Simulation summary

Formula  Symmetry  Case  Theory  Mean atomic volume at 300 K by SCPH with a machine-learned force field (MLFF) [Å3/atom]  Lattice vibrational entropy at T = 300 K (SCPH, ML force field) [J/(mol K)]  lab value
Ca₂SF₂  P3̄m1, trigonal  temperature: 300  PET-MAD, anharmonic (SCPH), at 300 K, on a structure that the potential relaxed and DFT didn't  17.64  126.0  -
CsAl2OF5  I-4m2  temperature: 300  PET-MAD, anharmonic (SCPH), at 300 K, on a structure that the potential relaxed and DFT didn't  13.31  185.4  -
CsAgI2  I-4m2  temperature: 300  PET-MAD, anharmonic (SCPH), at 300 K (on a structure that the potential relaxed and DFT didn't)  42.61  232.4  -
ordered Hg₀.₅Cd₁.₅PI  P2₁, monoclinic  temperature: 300  PET-MAD, anharmonic (SCPH), at 300 K (on a structure that the potential relaxed and DFT didn't)  33.49  184.4  -
rubidium potassium vanadium chloride (Rb₂KVCl₅)  P4/mmm, tetragonal  temperature: 300  PET-OMat, anharmonic (SCPH), at 300 K (on a structure that the potential relaxed and DFT didn't)  31.82  393.3  -
Cs2PoI6  Fm-3m  temperature: 300  PET-MAD, anharmonic (SCPH), at 300 K (on a structure that the potential relaxed and DFT didn't)  49.31  539.1  volume = 45.52 Å³/atom (diffraction)
MgNi6CdN2  Fm-3m  temperature: 300  PET-OMat, anharmonic (SCPH), at 300 K, on a structure that the potential relaxed and DFT didn't  11.38  272  -
Pb2SnGeTe4  R-3m  temperature: 300  PET-OMAD, anharmonic (SCPH), at 300 K (on a structure that the potential relaxed and DFT didn't)  31.38  412.8  -
Zr₄CN₃  P4/mmm, tetragonal  temperature: 300  PET-OMAD, anharmonic (SCPH), at 300 K, on a structure that the potential relaxed and DFT didn't  12.12  148.0  -
potassium palladium phosphide (KPd₃P₄)  P6/mmm, hexagonal  temperature: 300  PET-OMAD, anharmonic (SCPH), at 300 K (on a structure that the potential relaxed and DFT didn't)  21.95  270.4  -
Ca3SnO  R-3m  temperature: 300  PET-MAD, anharmonic (SCPH), at 300 K, on a structure that the potential relaxed and DFT didn't  23.16  151.0  Ca3SnO (Pm-3m): volume = 22.59 Å³/atom (diffraction)
BiSrO₂I  Cmcm, orthorhombic  temperature: 300  PET-MAD, anharmonic (SCPH), at 300 K, on a structure that the potential relaxed and DFT didn't  23.67  167.5  volume = 22.80 Å³/atom (diffraction)